Calculated properties

[r2SCAN] Pb2CdUO8 (space group Cmmm): cell volume per atom = 14 Å³ per atom
[r2SCAN] CoPd3Ge2 (space group P-62m, hexagonal): cell volume per atom = 14 Å³ per atom
[r2SCAN] Y2Sc3Pt4 (space group P21/c, monoclinic): cell volume per atom = 21 Å³ per atom
[r2SCAN] RbK2CuF6 (space group P21/c, monoclinic): cell volume per atom = 17 Å³ per atom
[r²SCAN+rVV10] lithium formate monohydrate (CH3LiO3): cell volume per atom = 9 Å³ per atom
[r²SCAN-L] Ba2FeO3 (space group Immm, orthorhombic): cell volume per atom = 17 Å³ per atom
[r²SCAN+rVV10] ordered K0.25Na0.75AlSiO4 (space group P21, monoclinic): cell volume per atom = 13 Å³ per atom; vs experimental value: K0.25Na0.75AlSiO4 (P63): volume 13.02 Å³/atom (diffraction)
[r2SCAN] ordered In0.25Al0.75P0.5As0.5 (space group R3m, rhombohedral), (0001) biaxial strain, ε = -1%: cell volume per atom = 23 Å³ per atom
[LDA] VCoGe2 (space group P4/nmm, tetragonal), (001) biaxial strain, ε = +1%: cell volume per atom = 13 Å³ per atom
[PBEsol] NiCu5 (space group Amm2, orthorhombic): cell volume per atom = 11 Å³ per atom
[r²SCAN+rVV10] GeClBr (space group C2/m), at 6 GPa: cell volume per atom = 23 Å³ per atom
[BEEF-vdW] Y3Hf2ZrP6 (space group C2/m, monoclinic): cell volume per atom = 20 Å³ per atom
[r²SCAN+rVV10] HfMoS3Te (space group P3m1, trigonal): cell volume per atom = 22 Å³ per atom
[PBEsol] KMgSbBr2Cl4 (space group C2, monoclinic): cell volume per atom = 31 Å³ per atom
[rMS-RPBEl] BeCdSeTe (space group Pmm2, orthorhombic), under uniaxial strain of +1% in the [001] direction: cell volume per atom = 26 Å³ per atom
[PBEsol] ordered SrS0.5Se0.5 (space group R-3m, rhombohedral): cell volume per atom = 28 Å³ per atom